DFT results

Calculations on LaBi2 (space group Cmcm) with the RPA on formation and cohesion (on PBEsol's orbitals) yield a formation energy by the RPA of -0.81 eV per atom. Calculations on eta2-CuAl (space group C2/m) with the RPA on formation and cohesion (on PBEsol's orbitals) yield a formation energy by the RPA of -0.23 eV per atom and a cohesive energy by the RPA of 3.44 eV per atom. In the lab, it shows a formation enthalpy of -39.9 kJ/mol (η2). With the RPA on formation and cohesion (on PBE's orbitals), we obtain for Pd3H4 (space group P-43m) a formation energy by the RPA of 0.12 eV per atom and a cohesive energy by the RPA of 2.74 eV per atom. With the RPA on formation and cohesion (on PBEsol's orbitals), we obtain for LaYSc2O6 (space group Pmc2_1) a formation energy by the RPA of -3.79 eV per atom. With the RPA on formation and cohesion (on PBEsol's orbitals), we obtain for Li2Ga (space group Cmcm) a formation energy by the RPA of -0.30 eV per atom and a cohesive energy by the RPA of 2.17 eV per atom. In the lab, it shows a formation enthalpy of -0.255 eV per atom (by direct reaction calorimetry). Calculations on alpha-MoO3 with the RPA on formation and cohesion (on PBEsol's orbitals) yield a formation energy by the RPA of -1.85 eV per atom and a cohesive energy by the RPA of 5.25 eV per atom. In the lab, it shows a formation enthalpy of -745.3 kJ/mol, or -1.931 eV/atom (298 K, Kubaschewski thermochemical tables) and a cohesive energy of 5.5367 eV per atom (rhombic, 0 K). Calculations on Ba2LaSc2NbO9 (space group P-3m1) with the RPA on formation and cohesion (on PBEsol's orbitals) yield a formation energy by the RPA of -3.43 eV per atom. With the RPA on formation and cohesion (on PBEsol's orbitals), we obtain for YPtZn2 (space group Cmcm) a formation energy by the RPA of -0.75 eV per atom. With the RPA on formation and cohesion (on PBEsol's orbitals), we obtain for BaZnSn (space group P6_3/mmc) (remark: from white Sn) a formation energy by the RPA of -0.63 eV per atom. Calculations on CsAgC2 (space group P4/mmm) with the RPA on formation and cohesion (on PBEsol's orbitals) yield a formation energy by the RPA of 0.27 eV per atom and a cohesive energy by the RPA of 4.05 eV per atom. With the RPA on formation and cohesion (on PBEsol's orbitals), we obtain for D022 TiAl3 (remark: from hcp Ti) a formation energy by the RPA of -0.40 eV per atom. Experiment gives it a formation enthalpy of -145.2 kJ/mol, or -0.37622 eV/atom (from fcc Al and alpha-Ti). With the RPA on formation and cohesion (on PBEsol's orbitals), we obtain for NiGa (space group P2_13) a formation energy by the RPA of -0.41 eV per atom. In the lab, NiGa (Pm-3m) shows a formation enthalpy of -89.7 kJ/mol (by high-temperature direct synthesis calorimetry). With the RPA on formation and cohesion (on PBEsol's orbitals), we obtain for Sr3TiO5 (space group C2) (remark: from hcp Ti) a formation energy by the RPA of -3.18 eV per atom. With the RPA on formation and cohesion (on PBEsol's orbitals), we obtain for NaAlSe2 (space group I4/mcm) a formation energy by the RPA of -1.24 eV per atom and a cohesive energy by the RPA of 3.44 eV per atom. Calculations on B27 YCu with the RPA on formation and cohesion (on PBEsol's orbitals) yield a formation energy by the RPA of -0.28 eV per atom and a cohesive energy by the RPA of 3.90 eV per atom. Measurements on YCu (Pm-3m) find a formation enthalpy of -39 kJ/mol.